First-principles data

crystal; symmetry; experiment; method; cell volume per atom [Å3/atom]
tetragonal copper gallium selenide (CuGaSe₂); I4̄2m; CuGaSe2 (I-42d): volume = 21.76 Å³/atom (293 K, diffraction); ωB97X; 25.3